{"compound": "Li3CuHf2Se6", "space_group": "C2/m", "method": "r2SCAN shifted to the HSE06 gap", "n(0)": 2.86, "ion-clamped dielectric constant": 8.18, "RI at 589 nm": 3.91, "static electronic birefringence": 0.333, "Δn at 589 nm": 1.499, "energy at which direct absorption first reaches 1 per micrometre [eV]": 1.84}
{"compound": "MgMn2S4", "space_group": "P2/m", "method": "r2SCAN shifted to the HSE06 gap", "n(0)": 3.20, "ion-clamped dielectric constant": 10.2, "RI at 589 nm": 3.50, "static electronic birefringence": 0.484, "Δn at 589 nm": 0.957, "energy at which direct absorption first reaches 1 per micrometre [eV]": 1.48}
{"compound": "Ra2H2Te", "space_group": "I4/mmm", "method": "r2SCAN+rVV10 shifted to the HSE06 gap", "n(0)": 2.24, "ion-clamped dielectric constant": 5.03, "RI at 589 nm": 2.39, "static electronic birefringence": 0.003, "Δn at 589 nm": 0.030, "energy at which direct absorption first reaches 1 per micrometre [eV]": 2.74}
{"compound": "RbBiAuCl6", "space_group": "C2", "method": "r2SCAN+rVV10 shifted to the HSE06 gap", "n(0)": 1.88, "ion-clamped dielectric constant": 3.52, "RI at 589 nm": 1.91, "static electronic birefringence": 0.140, "Δn at 589 nm": 0.143, "energy at which direct absorption first reaches 1 per micrometre [eV]": 1.83}
{"compound": "CsCu5Se3", "space_group": "Pmma", "method": "r2SCAN shifted to the HSE06 gap", "n(0)": 2.96, "ion-clamped dielectric constant": 8.76, "RI at 589 nm": 3.29, "static electronic birefringence": 0.358, "Δn at 589 nm": 1.032, "energy at which direct absorption first reaches 1 per micrometre [eV]": 1.31}
{"compound": "K2NaGaO3", "space_group": "Cmme", "method": "r2SCAN shifted to the HSE06 gap", "n(0)": 1.66, "ion-clamped dielectric constant": 2.75, "RI at 589 nm": 1.69, "static electronic birefringence": 0.017, "Δn at 589 nm": 0.019, "Abbe's number": 33}
{"compound": "CsAc(HF2)2F2", "space_group": "C2/c", "method": "r2SCAN shifted to the HSE06 gap", "n(0)": 1.50, "ion-clamped dielectric constant": 2.26, "RI at 589 nm": 1.51, "static electronic birefringence": 0.040, "Δn at 589 nm": 0.041, "Abbe's number": 99}
{"compound": "C5H4BrCl2CuN", "space_group": "C2/c", "method": "r2SCAN+rVV10 shifted to the HSE06 gap", "n(0)": 1.77, "ion-clamped dielectric constant": 3.14, "RI at 589 nm": 1.81, "static electronic birefringence": 0.062, "Δn at 589 nm": 0.063, "Abbe's number": 23}
{"compound": "β-UO2(SO4)", "method": "r2SCAN shifted to the HSE06 gap", "n(0)": 1.76, "ion-clamped dielectric constant": 3.09, "RI at 589 nm": 1.80, "static electronic birefringence": 0.074, "Δn at 589 nm": 0.060, "Abbe's number": 26}
{"compound": "Tl2ReBr2F4", "space_group": "C2/m", "method": "r2SCAN+rVV10 shifted to the HSE06 gap", "n(0)": 1.99, "ion-clamped dielectric constant": 3.95, "RI at 589 nm": 2.04, "static electronic birefringence": 0.228, "Δn at 589 nm": 0.262, "Abbe's number": 23}
{"compound": "MnGeI4", "space_group": "C2/m", "method": "r2SCAN+U+rVV10 shifted to the HSE06 gap", "n(0)": 2.49, "ion-clamped dielectric constant": 6.19, "RI at 589 nm": 2.69, "static electronic birefringence": 0.112, "Δn at 589 nm": 0.163, "Abbe's number": 9.2}
{"compound": "C12H24Si3", "space_group": "Fdd2", "method": "r2SCAN+rVV10 shifted to the HSE06 gap", "n(0)": 1.61, "ion-clamped dielectric constant": 2.60, "RI at 589 nm": 1.64, "static electronic birefringence": 0.048, "Δn at 589 nm": 0.054, "Abbe's number": 37}
{"compound": "WMo3Se8", "space_group": "P-6m2", "method": "r2SCAN shifted to the HSE06 gap with spin–orbit coupling", "n(0)": 3.57, "ion-clamped dielectric constant": 12.7, "RI at 589 nm": 4.35, "static electronic birefringence": 0.744, "Δn at 589 nm": 1.389, "energy at which direct absorption first reaches 1 per micrometre [eV]": 1.70}
{"compound": "TlHgI", "space_group": "P4/nmm", "method": "r2SCAN+rVV10 shifted to the HSE06 gap", "n(0)": 3.01, "ion-clamped dielectric constant": 9.07, "RI at 589 nm": 3.88, "static electronic birefringence": 0.071, "Δn at 589 nm": 0.402, "energy at which direct absorption first reaches 1 per micrometre [eV]": 2.02}
{"compound": "TlAcF4", "space_group": "I41/amd", "method": "r2SCAN shifted to the HSE06 gap", "n(0)": 1.67, "ion-clamped dielectric constant": 2.79, "RI at 589 nm": 1.69, "static electronic birefringence": 0.001, "Δn at 589 nm": 0.003, "Abbe's number": 43}
{"compound": "C11H13BrO3", "space_group": "C2", "method": "r2SCAN+rVV10 shifted to the HSE06 gap", "n(0)": 1.70, "ion-clamped dielectric constant": 2.87, "RI at 589 nm": 1.73, "static electronic birefringence": 0.247, "Δn at 589 nm": 0.277, "Abbe's number": 30}
{"compound": "Ca2PbMgBr8", "space_group": "P2/m", "method": "r2SCAN+rVV10 shifted to the HSE06 gap", "n(0)": 1.92, "ion-clamped dielectric constant": 3.67, "RI at 589 nm": 1.97, "static electronic birefringence": 0.064, "Δn at 589 nm": 0.071, "Abbe's number": 23}
{"compound": "RbNa2PmI6", "space_group": "R3", "method": "r2SCAN+rVV10 shifted to the HSE06 gap", "n(0)": 1.88, "ion-clamped dielectric constant": 3.54, "RI at 589 nm": 1.94, "static electronic birefringence": 0.005, "Δn at 589 nm": 0.006, "Abbe's number": 19}
{"compound": "NpF5", "space_group": "I4/m", "method": "r2SCAN+rVV10 shifted to the HSE06 gap", "n(0)": 1.62, "ion-clamped dielectric constant": 2.63, "RI at 589 nm": 1.64, "static electronic birefringence": 0.138, "Δn at 589 nm": 0.144, "Abbe's number": 50}
{"compound": "BaSnF4", "space_group": "Cmcm", "method": "r2SCAN shifted to the HSE06 gap", "n(0)": 1.61, "ion-clamped dielectric constant": 2.59, "RI at 589 nm": 1.64, "static electronic birefringence": 0.047, "Δn at 589 nm": 0.072, "Abbe's number": 27}
{"compound": "LiSb3O4I2", "space_group": "Amm2", "method": "r2SCAN shifted to the HSE06 gap with spin–orbit coupling", "n(0)": 2.59, "ion-clamped dielectric constant": 6.71, "RI at 589 nm": 2.85, "static electronic birefringence": 0.167, "Δn at 589 nm": 0.241, "energy at which direct absorption first reaches 1 per micrometre [eV]": 2.42}
{"compound": "Li2SiO3", "space_group": "Cmc21", "method": "r2SCAN shifted to the HSE06 gap", "n(0)": 1.58, "ion-clamped dielectric constant": 2.49, "RI at 589 nm": 1.59, "static electronic birefringence": 0.010, "Δn at 589 nm": 0.010, "Abbe's number": 78, "measured": "refractive index = 1.611 (at 589 nm, greatest principal value, quoted from Merwin in Kracek)"}
{"compound": "CrSe2", "space_group": "P63/mmc", "method": "r2SCAN+rVV10 shifted to the HSE06 gap", "n(0)": 4.70, "ion-clamped dielectric constant": 22.1, "RI at 589 nm": 3.97, "static electronic birefringence": 2.127, "Δn at 589 nm": 0.613, "energy at which direct absorption first reaches 1 per micrometre [eV]": 0.71}
{"compound": "Mg(HSO4)2·H2O", "space_group": "P21/c", "method": "r2SCAN+rVV10 shifted to the HSE06 gap", "n(0)": 1.56, "ion-clamped dielectric constant": 2.43, "RI at 589 nm": 1.57, "static electronic birefringence": 0.036, "Δn at 589 nm": 0.037, "Abbe's number": 93}
{"compound": "Tl2PbMgO6", "space_group": "R3", "method": "r2SCAN shifted to the HSE06 gap", "n(0)": 2.36, "ion-clamped dielectric constant": 5.56, "RI at 589 nm": 2.68, "static electronic birefringence": 0.106, "Δn at 589 nm": 0.197, "energy at which direct absorption first reaches 1 per micrometre [eV]": 1.74}
{"compound": "Na3CoH6", "space_group": "Pnma", "method": "r2SCAN shifted to the HSE06 gap", "n(0)": 1.71, "ion-clamped dielectric constant": 2.91, "RI at 589 nm": 1.74, "static electronic birefringence": 0.015, "Δn at 589 nm": 0.018, "Abbe's number": 31}
{"compound": "NaCrTiO4", "space_group": "Imma", "method": "r2SCAN+U shifted to the HSE06 gap", "n(0)": 2.05, "ion-clamped dielectric constant": 4.20, "RI at 589 nm": 2.11, "static electronic birefringence": 0.055, "Δn at 589 nm": 0.061, "Abbe's number": 23}
{"compound": "Na3Y2TiTe6", "space_group": "C2/m", "method": "r2SCAN+rVV10 shifted to the HSE06 gap", "n(0)": 2.59, "ion-clamped dielectric constant": 6.71, "RI at 589 nm": 2.79, "static electronic birefringence": 0.256, "Δn at 589 nm": 0.242, "energy at which direct absorption first reaches 1 per micrometre [eV]": 1.89}
{"compound": "C42H18F8O4", "space_group": "P-1", "method": "r2SCAN+rVV10 shifted to the HSE06 gap", "n(0)": 2.06, "ion-clamped dielectric constant": 4.23, "RI at 589 nm": 2.14, "static electronic birefringence": 0.733, "Δn at 589 nm": 1.423, "energy at which direct absorption first reaches 1 per micrometre [eV]": 1.66}
{"compound": "Ba2SrPbSe4", "space_group": "P2/m", "method": "r2SCAN shifted to the HSE06 gap with spin–orbit coupling", "n(0)": 2.51, "ion-clamped dielectric constant": 6.30, "RI at 589 nm": 2.78, "static electronic birefringence": 0.044, "Δn at 589 nm": 0.094, "energy at which direct absorption first reaches 1 per micrometre [eV]": 2.56}
{"compound": "BiTe2Br4", "space_group": "P-1", "method": "r2SCAN+rVV10 shifted to the HSE06 gap", "n(0)": 2.71, "ion-clamped dielectric constant": 7.34, "RI at 589 nm": 2.42, "static electronic birefringence": 0.651, "Δn at 589 nm": 0.362, "energy at which direct absorption first reaches 1 per micrometre [eV]": 1.43}
{"compound": "SrBiCoRuO6", "space_group": "Pc", "method": "r2SCAN+U shifted to the HSE06 gap", "n(0)": 2.61, "ion-clamped dielectric constant": 6.84, "RI at 589 nm": 3.06, "static electronic birefringence": 0.077, "Δn at 589 nm": 0.180, "energy at which direct absorption first reaches 1 per micrometre [eV]": 2.23}